Computed values

We ran N12 on CaY2Pt3 [P4/mmm, No. 123] and found that its near-Fermi-level density of states (DOS, window half-width ≈ 0.2 eV) is 0.473 states/eV per atom. We ran DFT-r2SCAN on NiIrGe2 [P21/m, No. 11] and found that its Ge 4p orbital occupancy per atom is 2.8 and its DOS-weighted average of E − E_F over occupied Ge 4p states is -4.09 eV. When Co3InN [Pm-3m, No. 221] is calculated with DFT-r2SCAN, the formation energy from the elements is 0.00 eV atom⁻¹. When a film of AgInS2(103) [I-42d] on NaN3(01-12) [R-3m] is calculated with r2SCAN+rVV10 with HSE06 band edges, the valence band offset (film relative to the substrate) is 1.17 eV and the conduction band offset (film relative to the substrate) is -2.62 eV. When AsPS4 [P-1, No. 2] is calculated with r2SCAN+rVV10 shifted to the HSE06 gap, the n(0) is 2.47, the high-frequency dielectric constant ε_∞ is 6.12, the n at 589 nm is 2.64, the double refraction at long wavelengths is 0.192, the optical birefringence at 589 nm is 0.248 and the Abbe's number is 12. When La2Ag2O2SeS [P4mm, No. 99] is calculated with DFT-r2SCAN, the linear pressure coefficient of E_g is 29.7 meV/GPa, the calculated V(dE_g/dV) is -2.21 eV, the calculated direct-gap volume deformation potential a_V is -2.21 eV and the inverse volume compressibility is 74.4 GPa. We ran r2SCAN+rVV10 on CdSn2O2BrCl [Cm, No. 8] and found that its average volume per atom is 21.8 Å^3/atom. Experiment gives NbI5 (phase not stated) a formation enthalpy of -268.6 kJ/mol (298 K). We ran r2SCAN+rVV10, corrected for spin-orbit coupling on NbI5 (niobium pentaiodide) [P-1, No. 2] and found that its formation energy from the elements is -0.52 eV atom⁻¹. When Si on Ga's site in Ga2Al2As2O9 [Pbam] (in the growth that favours it most) is calculated with r2SCAN with HSE06 band edges, the defect formation energy at the valence band maximum (q = +1) is -1.89 eV, the defect formation energy at the valence band maximum (q = 0) is 1.44 eV and the defect formation energy at the valence band maximum (q = -1) is 5.79 eV. When Al4Se3S3 [Cm] (-0.5% uniaxial strain along [001]) is calculated with HSE06+D3(BJ), the lowest optical-branch frequency at the BZ center (negative for an imaginary mode) is 54.58 cm^-1. We ran r2SCAN+rVV10 on NbN(10-10) [P-6m2] on BeS(110) [F-43m] (remark: this method failed a lab check: work of separation) and found that its W_sep is 0.363 J/m2. We ran DFT-r2SCAN on HfWB2 [Amm2, No. 38] and found that its calculated density is 14.02 g cm⁻³, its mean nearest-neighbor separation is 2.124 angstrom, its a-axis length is 3.158 angstrom, its unit cell dimension b is 3.267 angstrom, its c-axis lattice parameter is 8.818 angstrom and its average distance from the Hf site to its 7 nearest neighbors is 2.461 angstrom. We ran r2SCAN+rVV10 on KZnInBr4 [P21/m] and found that its average electron effective mass is 0.75 m_e. We ran DFT-r2SCAN on SbPS [P1, No. 1] (remark: signs depend on the cell's orientation) and found that its SHG coefficient d33 is -59.3 pm/V, its SHG coefficient d11 is 32.3 pm/V, its SHG coefficient d12 is -27.2 pm/V, its SHG coefficient d31 is 22.5 pm/V, its SHG coefficient d32 is -15.7 pm/V and its SHG coefficient d14 is -14.2 pm/V. We ran r2SCAN with HSE06 band edges on the TiSi/Si(100) interface, with S segregation (remark: this method failed its lab check) and found that its electron barrier height is 0.47 eV and its hole barrier height is 0.65 eV. We ran MS0 on Mg2SeTe [R-3m] and found that its calculated band gap is 0.92 eV. We ran r2SCAN+rVV10 on C2H14Cl2CuN10O14 [P-1, No. 2] and found that its convex hull distance ΔE_hull is 492 meV per atom, its energy of cohesion is 3.64 eV atom⁻¹ and its calculated density is 2.21 g cm⁻³. When Ti2O(PO4)2·2H2O [P-1, No. 2] is calculated with DFT-r2SCAN, the calculated density is 2.67 g cm⁻³, the ΔE vs. competing phases is 0 meV per atom and the energy of cohesion is 5.28 eV atom⁻¹. We ran r2SCAN with HSE06 band edges on Mg on Cu's site in Rb2Cu2TiS4 [P42/mcm] (remark: further charges may be stable) and found that its zero-phonon energy for hole capture at a centre of charge 0 is 1.65 eV, its Franck–Condon relaxation energy on hole trapping by the 0 charge state is 0.33 eV, its mean phonon energy of the q → q + 1 hole-capture transition with q = 0 is 38 meV, its Huang–Rhys factor S (lower bound, hole capture, q = 0) is 8.5, its classical nonradiative hole-trapping barrier (defect charge 0 before capture) is 1.33 eV and its luminescence band maximum for radiative capture of a hole by the defect with charge 0 is 1.32 eV. We ran DFT-r2SCAN on ScTi2GaN [P4/mmm] and found that its volume-normalized absorption cross section of a small nanosphere in water (400–700 nm) is 11 μm²/μm³ and its volume-normalized absorption cross section of a small nanosphere in water (700–1350 nm) is 5.4 μm²/μm³. We ran DFT-r2SCAN on Ti3Ga5 [Cmcm, No. 63] and found that its ω_p is 2.78 eV, its root mean square (RMS) electron velocity on the Fermi surface is 3.22 ×10⁵ m/s, its electrical resistivity times electron MFP is 21.9 ×10⁻¹⁶ Ω m², its minimum unscreened plasma frequency is 2.63 eV, its highest plasma frequency ω_p in any direction is 2.90 eV and its product of resistivity and electron mean free path along the most favourable axis is 21.2 ×10⁻¹⁶ Ω m². We ran r2SCAN+rVV10 on K3Bi2PuSe6 [C2/m, No. 12] and found that its convex hull distance ΔE_hull is 0.0 meV per atom, its energy of cohesion is 3.55 eV atom⁻¹, its calculated density is 5.78 g cm⁻³ and its formation energy E_f calculated with spin–orbit coupling (SOC) is -1.172 eV atom⁻¹. We ran r2SCAN + SOC on positive charge carriers (holes) in BaAlSiH [P3m1, No. 156] (remark: The undoped crystal's own electrons and holes change the coefficient by 10 μV/K or more up to 10¹⁹ per cm³ at 900 K, and the second set's often at heavier doping and lower temperature too. Those values hang on the gap, and on giving electrons and holes the same relaxation time. r2SCAN usually makes a gap too narrow. HSE06 gives these bands a gap of 1.18 eV) and found that its S (600 K, doping 1e+18 cm⁻³) is 636 μV K⁻¹, its S (600 K, doping 1e+19 cm⁻³) is 440 μV K⁻¹, its S (600 K, doping 1e+20 cm⁻³) is 255 μV K⁻¹ and its S (600 K, doping 1e+21 cm⁻³) is 132 μV K⁻¹. When LaCoNiP2 [I-4m2, No. 119] (+2% biaxial strain in the (001) plane, other dimensions held) is calculated with DFT-PBEsol, the magnetic moment per atom is 0.21 μ_B/atom. As measured, BaS2 (C2/c) has a highest zone-centre phonon of 474 cm⁻¹ (nanostructure, Raman). When BaS2 (barium disulfide) [Immm, No. 71] (+3.6% biaxial strain in the (010) plane, other dimensions held) is calculated with GAM (remark: without LO-TO splitting), the highest Γ-point phonon frequency is 524 cm^-1. When Nb2C (phase not stated) is measured, the formation enthalpy is -45.4 kcal/mol (298 K). When α-diniobium carbide [Pnma, No. 62] is calculated with DFT-r2SCAN, the formation energy from the elements is -0.59 eV atom⁻¹. We ran DFT-r2SCAN on LaFeSi2 [Pnma] and found that its main component V_zz of the EFG tensor at La is -2.82 ×10²¹ V/m², its EFG asymmetry parameter η at the La site is 0.57, its magnitude of the La quadrupole coupling constant is 14.0 MHz, its highest NQR transition frequency for La is 2.91 MHz, its main component V_zz of the EFG tensor at Fe is -5.07 ×10²¹ V/m² and its EFG asymmetry parameter η at the Fe site is 0.01. When Cs2ClF [R-3m] is calculated with r2SCAN+rVV10, the m_h* (ab plane) is 6.7 m_e and the effective hole mass along the crystallographic c axis is 22 m_e. We ran BEEF-vdW on Au2Bi2O2SSe [P4mm, No. 99] (remark: doubtful: the gap is so narrow that the bands may be inverted) and found that its direction-averaged hole mass m_h (harmonic mean) is 0.407 m_e. When Ir3Ni3Ge2Si2 [Cm, No. 8] is calculated with PET-OMat-S (machine-learned potential) (remark: without LO-TO splitting), the highest Γ-point phonon frequency is 403 cm^-1. We ran CHGNet 0.3.0+D3(BJ) (machine-learned potential) on C22H18O2 [P-1, No. 2] (at 1 GPa) (remark: doubtful: it relaxed to a cell whose proportions differ from the given one's by over 8%) and found that its lowest optical-branch frequency at the BZ center (negative for an imaginary mode) is 33.57 cm^-1. When Ta2N [P63/mmc] is calculated with DFT-PBEsol, the average volume per atom is 13.2 Å^3/atom.